Calculated properties

compound	space group	experiment	theory	zero point swelling [% of volume]	volume at 300 K [Å³/atom]	density at 300 K [g/cm³]	static bulk modulus [GPa]	bulk modulus at 0 K [GPa]	bulk modulus at 300 K [GPa]
CoWP2	P63/mmc, No. 194	-	r2SCAN	0.45	13.17	9.60	227	223	220
Ta4Co2N	Fd-3m	-	r2SCAN	0.32	13.86	14.65	257	254	251
FeLaGe3	I4mm, No. 107	volume = 19.01 Å³/atom (295 K, diffraction)	r2SCAN	0.46	19.49	7.03	83	81	78
BaCr2As2	I4/mmm	-	r2SCAN	0.48	22.96	5.66	54	53	51